Zr4RhN2 (space group No. 63) / DFT-r2SCAN / plasma frequency: 3.27 eV / rms Fermi velocity: 3.72 ×10⁵ m/s / resistivity times mean free path: 18.9 ×10⁻¹⁶ Ω m² / lowest plasma frequency: 1.99 eV / highest plasma frequency: 4.10 eV / resistivity times mean free path along best axis: 12.6 ×10⁻¹⁶ Ω m²
CuInW2O8 (space group C2/c) / DFT-r2SCAN / elastic constant (C46): -7.7 GPa
Rb2PaI8 (space group No. 12) / r²SCAN+rVV10 / magnetic moment: 0.00 μB/atom
Y2MnSe4 (space group No. 227) / r²SCAN+rVV10 / electron density of states mass: 0.45 m_e / effective density of conduction states at 300 K: 7.7e+18 per cm³ / distance to the next conduction band of its spin: 0.37 eV / hole mass: 0.96 m_e / hole density of states mass: 1.4 m_e / effective density of valence states at 300 K: 4.3e+19 per cm³
SrRh6SiAs3 (space group No. 187) / DFT-r2SCAN / mean interband ε2 from 800 to 2500 nm: 27
Mn4Ga2CN (space group No. 164) / DFT-r2SCAN / largest spin moment within a sphere: 3.09 μB
PtGe4 (space group No. 68) / DFT-r2SCAN / mean energy of a set of vacancies: 1.14 eV
CaLaNi2Pt6B2 (space group Cmmm) / DFT-r2SCAN / nearest neighbours (Pt–B): 2.20 Å / nearest neighbours (Ni–Pt): 2.57 Å / nearest neighbours (Ca–Ni): 3.10 Å / nearest neighbours (La–B): 3.12 Å
Ti8Nb (space group No. 12), double counting: fixed, bands: pbesol, kelvin: 600 / PBEsol+DMFT at 600 K with a fixed double counting, paramagnetic / paramagnet's gap by DMFT: 0.0 eV / mass enhancement by DMFT: 1.20 / electronic heat capacity coefficient γ by DMFT, per formula unit: 32.6 mJ/(mol K²) / paramagnet's largest lasting local moment along one axis by DMFT: 0.20 μB / largest instantaneous local moment along one axis by DMFT: 1.80 μB
Sr3Pd7Si2 (space group No. 166) / DFT-r2SCAN / plasma frequency: 3.29 eV / rms Fermi velocity: 4.51 ×10⁵ m/s / resistivity times mean free path: 21.8 ×10⁻¹⁶ Ω m² / lowest plasma frequency: 2.80 eV / highest plasma frequency: 4.11 eV / resistivity times mean free path along best axis: 15.7 ×10⁻¹⁶ Ω m²
Ca6Sb2AsP (space group No. 14), oxygen-on-antimony substitution, in the growth limit that most favours this defect / r²SCAN+rVV10 with HSE06 band edges / formation energy with Fermi level in mid gap: 2.02 eV
Hg2CdTe2S (space group No. 36), holes / r²SCAN + spin-orbit coupling (remark: The undoped crystal's own electrons and holes change the coefficient by 10 μV/K or more up to 10¹⁸ per cm³ at 300 K, up to 10¹⁹ at 600 K and up to 10²⁰ at 900 K, and the second set's often at heavier doping and lower temperature too. Those values, of which some even have their sign reversed, hang on the gap, and on giving electrons and holes the same relaxation time. r2SCAN usually makes a gap too narrow. HSE06 gives these bands a gap of 0.47 eV) / Seebeck coefficient at 900 K (doping 1e+18 per cm³): -97 μV/K / Seebeck coefficient at 900 K (doping 1e+19 per cm³): -15 μV/K / Seebeck coefficient at 900 K (doping 1e+20 per cm³): 228 μV/K / Seebeck coefficient at 900 K (doping 1e+21 per cm³): 99 μV/K
HoZrSb (space group No. 139) / r²SCAN+rVV10 / mean Bader basin volume (Ho): 18.8 Å³ / mean Bader basin volume (Zr): 20.0 Å³ / mean Bader basin volume (Sb): 35.3 Å³
SrW4O12 (space group No. 229) / r²SCAN+U / nearest neighbours (W–O): 1.92 Å / nearest neighbours (Sr–O): 2.68 Å
aluminum monoxycarbide (space group No. 166), conduction electrons / HSE06 + spin-orbit coupling / highest power factor over relaxation time (300 K): 2.4 ×10¹⁰ W/(m K² s) / highest power factor over relaxation time (600 K): 6.7 ×10¹⁰ W/(m K² s) / highest power factor over relaxation time (900 K): 12 ×10¹⁰ W/(m K² s)
Ru5Au (space group No. 123) / MS0 / volume: 14.0 Å³/atom
T′-praseodymium cuprate / r²SCAN+U+rVV10 / bulk modulus: 150 GPa [experimental value: bulk modulus = 160 GPa (powder, 300 K, X-ray diffraction under pressure)]
CeRu2Si2 (space group I4/mmm) / DFT-PBEsol / spin moment of Ce: 0.26 μB
Ge2WSe7 (space group No. 7) / r²SCAN+rVV10 / volume: 28.4 Å³/atom
Li3ClF2 (space group No. 71) / DFT-r2SCAN / hole mass (along a): 0.43 m_e / hole mass (along b): 16 m_e
Ba8Ni6N7 (space group C2/c), (010) surface, ending in 2 Ba over 2 N / DFT-r2SCAN / outer atoms move out from slab middle (Ba): -0.31 Å
Rb3LiCr2Br9 (space group P-3m1) / r²SCAN+U+rVV10 / other spins edge below the valence band top: 1.10 eV / other spins edge above the conduction band bottom: 2.38 eV
vanadium dioxyfluoride (space group No. 1) / r²SCAN shifted to the HSE06 gap / refractive index at long wavelengths: 2.17 / electronic permittivity: 4.72 / refractive index at 589 nm: 2.29 / birefringence at long wavelengths: 0.401 / birefringence at 589 nm: 0.471 / Abbe number: 13
MgAc2O4 (space group No. 139), nitrogen-on-oxygen substitution (next to 2 Mg), 1 of 20 replaced / TASK / net spin moment of the cell: 0.998 μB / largest spin moment on one atom: 0.570 μB
Gd6Zn23 (space group Fm-3m) / r²SCAN+rVV10 / magnetic moment: 0.00 μB/atom
rutile VO2 (space group P42/mnm) / LDA+U / density of states within about 0.2 eV of the Fermi level: 0.615 states/eV per atom / spin polarisation near the Fermi level: 100 % / largest spin moment on one atom: 1.146 μB
C12H10Br3N2Sb (space group P-1) / r²SCAN+rVV10 / gap slope with pressure: -134 meV/GPa / calculated gap slope with log volume: 1.65 eV / calculated least direct gap slope with log volume: 1.20 eV / hydrostatic bulk modulus: 12.3 GPa
MnGeTe3 (space group No. 148) / r²SCAN+rVV10 / states at Fermi level with spin-orbit coupling: 0.37 per eV per atom
SrMn(AsO4)2 (space group No. 12) / GW (G0W0@r²SCAN) / calculated band gap: 3.74 eV
Hf3Zr3PtPd (space group No. 146), 1/1 SL / HSE12s / density of states within about 0.4 eV of the Fermi level: 0.852 states/eV per atom
MgPdIn4 (space group No. 140) / DFT-r2SCAN (remark: metallic, and in good metals electrons carry most of the heat) / bulk over shear modulus: 2.76 / longitudinal sound speed: 3.60 km/s / transverse sound speed: 1.78 km/s / mean sound speed: 2.00 km/s / Debye temperature: 212 K / minimum lattice thermal conductivity: 0.50 W/(m K)
film of Au (001) on TiO2 (110) (rutile structure) / r²SCAN+rVV10 / spacing: 1.93 Å